DFT results

| compound | symmetry | system | measured | method | remark | result |
|---|---|---|---|---|---|---|
| RbLiPa2Te5 | I4/mcm | - | - | r²SCAN+rVV10 | - | total magnetic moment per atom 0.22 Bohr magnetons per atom |
| La4Al | C2/m | - | - | DFT (r2SCAN) | - | bulk modulus K 28 GPa |
| MgZnS2 | Pna21 | - | - | DFT (r2SCAN) | - | average phonon frequency of the Mg atoms 261 1/cm; average phonon frequency of the Zn atoms 146 1/cm; average phonon frequency of the S atoms 256 1/cm |
| rock salt SnS | - | - | volume = 24.39 Å³/atom (diffraction) | MS0 | doubtful: the cell's symmetry or starting geometry may have kept it from a lower structure | V/N 24.5 Å3/atom |
| Ta6FeAl | Pm-3 | - | - | DFT (r2SCAN) | metallic, and in good metals electrons carry most of the heat | bulk-to-shear modulus ratio 1.97; longitudinal speed of sound 4.69 km/s; shear sound velocity 2.58 km/s; average sound velocity 2.88 km/s; T_Debye 334 K; κ_min 0.83 W/(m K) |
| PbLa2ZnS5 | I4/mcm | - | - | DFT (r2SCAN) | - | ρ_calc 5.56 g cm⁻³; E_hull (compound itself excluded from the hull) 98 meV per atom; cohesive energy 4.65 eV per atom |
| MgZn3S4 | P-43m | -4.5% biaxial strain in the (001) plane | - | SCAN | - | V/N 19.4 Å3/atom |
| Ti5Ta2Rh | Fmm2 | - | - | DFT (r2SCAN) | - | occupation n_3d per Ti atom 2.9; E_F-referenced center of mass of the occupied Ti 3d partial DOS -1.42 eV; occupation n_5d per Ta atom 4.3; E_F-referenced center of mass of the occupied Ta 5d partial DOS -1.60 eV; occupation n_4d per Rh atom 8.2; E_F-referenced center of mass of the occupied Rh 4d partial DOS -2.91 eV |
| Y3Zr3Rh9Si2 | P-62m | - | - | DFT (r2SCAN) | - | worst-axis ρ_0λ 67.4 ×10⁻¹⁶ Ω m² |
| La4SeS5 | Immm | - | - | r²SCAN+rVV10 | - | occupied S 3p band center relative to the valence band maximum -1.39 eV |
| Cs3BaGe2Cl9 | P-3m1 | - | - | r²SCAN+rVV10 | - | heat of formation -1.92 eV per atom |
| AgMg2InTe4 | I-42m | - | - | GW (G0W0@r²SCAN) | - | calculated smallest direct gap 2.42 eV; Z_VBM 0.77; quasiparticle weight at the conduction band minimum 0.79; calculated electronic band gap E_g with SOC included 2.20 eV; calculated min. direct gap (incl. SOC) 2.20 eV |